Computed values

Q: What does r2SCAN+rVV10 give for ZrSiS(001) grown on SrRuO3(010), coincidence cell 2?
A: The separation work is 0.813 J/m², the minimum distance across the interface d_min is 2.41 angstrom and the contact potential difference is 0.0521 eV.

Task: estimate the r2SCAN+rVV10 result for Ba4HfP4 (P-43n).
Answer: average Bader volume per Ba atom 29.7 Å3, average Bader volume per Hf atom 15.1 Å3 and average Bader volume per P atom 40.3 Å3

Task: estimate the r2SCAN+U result for Fe2OF3 (Cm).
Answer: electron effective mass m_n* (density of states) 38 m_e, N_C (300 K) 5.8e+21 cm^-3, separation between the lowest conduction band and the next one of the same spin 0.08 eV, exchange splitting between the conduction band minima of the two spin channels 0.02 eV, density of states effective mass of holes 23 m_e and N_v at 300 K 2.7e+21 cm^-3

Task: estimate the HSE06 result for electrons in Tm2NiAs2 (P63/mmc).
Answer: largest ratio of power factor to scattering time at 300 K 4.1 ×10¹⁰ W/(m K² s), largest ratio of power factor to scattering time at 600 K 11 ×10¹⁰ W/(m K² s) and largest ratio of power factor to scattering time at 900 K 18 ×10¹⁰ W/(m K² s)

Task: estimate the r2SCAN result for Yb2Ni3B6 (Cmmm).
Answer: ratio of absorption cross-section to particle volume for a small sphere suspended in water at wavelengths of 400 to 700 nm 19 μm²/μm³ and ratio of absorption cross-section to particle volume for a small sphere suspended in water at wavelengths of 700 to 1350 nm 4.5 μm²/μm³

Task: estimate the r2SCAN+rVV10 shifted to the HSE06 gap result for CsPbScCl6 (P312).
Answer: n_∞ 1.73, high-frequency dielectric constant 2.99, index of refraction at 589 nm 1.77, Δn (long-wavelength limit) 0.051, birefringence at a wavelength of 589 nm 0.060 and reciprocal dispersive power 27

Q: What does HSE06+D3(BJ) give for a neutral Sn-on-Se antisite (site 2 of 3) in TaSn4S7Se3 (P3m1) (45-atom supercell)?
A: The density of electronic states g(E) within roughly 0.4 eV on either side of the Fermi level is 0.174 states/eV per atom.

Q: What does r2SCAN+rVV10 give for LaYC (Pmmn)?
A: The closest Y–C contact distance is 2.51 angstrom and the closest La–C contact distance is 2.53 angstrom.

Q: What does r2SCAN+U give for clinopyroxene NaMnGe2O6?
A: The magnetic moment is 0.40 μB per atom.

Q: What does r2SCAN give for Sc3PtGa2 (P4/mmm)?
A: The bare intraband plasma frequency ħω_p is 3.73 eV, the lowest of the three principal unscreened plasma energies is 3.16 eV, the lowest volume plasmon energy E_p is 13.81 eV, the localised surface plasmon Q factor (−ε_1/ε_2) for 633 nm light is 0.19, the solar energy absorption of an opaque layer is 41 % and the visible light transmittance of a 10 nm film is 25 %.

Q: What does r2SCAN with HSE06 band edges give for H in an interstitial position in Sr2Zn2O2SeS (P3m1) (optimal growth conditions for forming the defect)?
A: The E_form (E_F at midgap) is 1.01 eV.

Task: estimate the r2SCAN+rVV10 shifted to the HSE06 gap result for K2SnSb2Se6 (P-3).
Answer: calculated absorption edge offset above E_g 0.45 eV, optical absorption edge at 10 μm⁻¹ (direct transitions only) 2.22 eV, optical absorption coefficient for vertical transitions at a wavelength of 589 nm 3.8 per μm and maximum theoretical PV efficiency for a 0.5-micrometer-thick absorber (direct absorption only) 19.3 %

Task: estimate the r2SCAN+rVV10 result for Sn5S6 (C2/m).
Answer: second-order elastic constant C46 13.2 GPa

Task: estimate the r2SCAN result for Pd4CuAg4 (I4/mmm).
Answer: imaginary part of the interband dielectric function at 0.5 eV 24, imaginary part of the interband dielectric function at 0.75 eV 19, imaginary part of the interband dielectric function at 1 eV 18, imaginary part of the interband dielectric function at 1.25 eV 21, imaginary part of the interband dielectric function at 1.5 eV 20 and imaginary part of the interband dielectric function at 2 eV 14

Task: estimate the r2SCAN result for RaRhCuH6 (I4/mcm).
Answer: volume per atom 14.4 Å^3/atom

Q: What does r2SCAN + SOC give for electron transport in orthorhombic BaGeO3?
A: The largest ratio of power factor to scattering time at 300 K is 2.7 ×10¹⁰ W/(m K² s), the largest ratio of power factor to scattering time at 600 K is 7.6 ×10¹⁰ W/(m K² s) and the largest ratio of power factor to scattering time at 900 K is 14 ×10¹⁰ W/(m K² s).

Task: estimate the HSE06 result for hexagonal LiCdBO3.
Answer: calculated smallest direct gap 4.19 eV and calculated SOC-corrected band gap 3.88 eV

Q: What does r2SCAN give for ReIrAl4 (Cmmm)?
A: The G-modulus is 144.9 GPa and the E is 349 GPa.

Q: What does r2SCAN give for In2AlP3 (I-4m2)?
A: The heat capacity per unit mass at constant volume and 298 K is 0.376 J g⁻¹ K⁻¹.

Task: estimate the r2SCAN result for NaPb2IO6 (P2_1/c).
Answer: G-modulus 27.6 GPa, E 72.5 GPa, Poisson's coefficient ν 0.31, mass density 7.77 g/cm^3, K 63.6 GPa and universal elastic anisotropy (A_U) 0.35

Q: What does an estimate of Ce³⁺'s light (PBEsol ΔSCF and a learned potential's force constants, scaled to measurement) give for elpasolite Cs2NaLaI6?
A: The estimated Ce³⁺ 5d–4f photoluminescence (PL) energy is 3.28 eV.

Q: What does r2SCAN+rVV10 give for Rb2Au2NpTe4 (C2/m)?
A: The calculated VBM–CBM gap is 0.00 eV.

Task: estimate the r2SCAN+U+rVV10 result for Fe2(NH3)10OCl4·8NH3 (P-1).
Answer: second-order elastic constant C45 0.0 GPa, second-order elastic constant C46 1.1 GPa and second-order elastic constant C56 -0.7 GPa

Q: What does PET-OMat-S+D3(BJ) (machine-learned potential) give for GaSbSe4 (P-42c)?
A: The incompressibility is 15 GPa.